Simulation summary

We ran r2SCAN+rVV10 shifted to the HSE06 gap on Cs2KAlP2 (space group Ibam) and found that its long-wavelength limit of the optical refractive index n_∞ is 2.44, its high-frequency dielectric constant ε_∞ is 5.96, its optical constant n at 589 nm is 2.79, its birefringence Δn at long wavelengths is 0.057, its birefringence (λ = 589 nm) is 0.123 and its direct optical absorption onset E_onset at 1 μm⁻¹ is 2.03 eV.
We ran r²SCAN on rhombohedral Al₂ZnAu₄Y (space group R3̄m, No. 166) and found that its minimum Au–Al interatomic distance is 2.63 angstrom, its minimum Au–Zn interatomic distance is 2.70 angstrom and its minimum Y–Au interatomic distance is 3.03 angstrom.
When trigonal Fe₃LaBa₂O₉ (space group P3̄m1, No. 164) is calculated with HSE, the high-frequency dielectric constant ε_∞ is 14.4, the RI is 3.79, the birefringence Δn is 1.015, the normal-incidence reflectivity from ε_∞ is 0.340 and the α_e is 35.8 Å³ per formula unit.
When holes in rhombohedral Ta₂Sr₃O₈ (space group R3̄m, No. 166) is calculated with HSE06 + spin-orbit coupling, the (PF/τ)_max (300 K) is 26 ×10¹⁰ W/(m K² s), the (PF/τ)_max (600 K) is 31 ×10¹⁰ W/(m K² s) and the (PF/τ)_max (900 K) is 32 ×10¹⁰ W/(m K² s).
We ran r2SCAN with HSE06 band edges on S-site N (N_S) in tetragonal ordered MgSe₀.₂S₀.₈ (space group I4/mmm, No. 139) (Wyckoff position 4e (0, 0, 0.3), at the chemical potential limit most favorable to the defect) and found that its E_form at the VBM (q = +1) is 2.10 eV, its E_form at the VBM (q = 0) is 2.22 eV and its E_form at the VBM (q = -1) is 2.91 eV.
We ran r²SCAN on a (201̄) slab of monoclinic TaTi₅C₅ (space group C2/m, No. 12) (top layer Ti₃C₂, then Ti and, on the other side, top layer Ti, then TaC₃) and found that its γ_avg is 2.05 J m⁻² and its mean tensile surface stress τ (in-plane average) is 3.6 N/m.
We ran r²SCAN on monoclinic NiNb₂S₄ (space group C2/m, No. 12) and found that its density of states at the Fermi level is 0.49 per eV per atom.
When tetragonal LaCm(PO₄)₂ (space group I4̄m2, No. 119) is calculated with r²SCAN, the total magnetic moment is 7 μB per formula unit and the J_s is 0.51 T.
We ran r2SCAN+rVV10 on amorphous Al76Ti24 oxide (remark: a learned potential made the glass) and found that its mass density (ρ) is 3.39 g/cm³.
When tetragonal GaCr₃ (space group P4/mmm, No. 123) is calculated with r²SCAN, the heat of formation is -0.04 eV atom⁻¹. Measurements on GaCr3 (Pm-3n) find a formation enthalpy of -47.2 kJ/mol (powder, 298 K, direct synthesis calorimetry).
We ran r²SCAN on CaPtSi (space group Pnma) and found that its a-axis length is 7.142 angstrom, its lattice parameter b is 4.361 angstrom, its c is 7.174 angstrom, its calculated density is 7.824 g/cm³, its average distance from each atom to its closest neighbor is 2.655 angstrom and its closest atom–atom distance is 2.495 angstrom. In the lab, it shows a = 7.115, b = 4.336, c = 7.232 Å (single crystal, single-crystal diffraction, on the paper's own axes).
When a thin film exposing the (100) face of Sn₃ScMg₂ (~9 Å thick ({110} of the parent tetragonal lattice), outermost Mg replaced by Cd) is calculated with HSE, the calculated E_gap is 0.00 eV.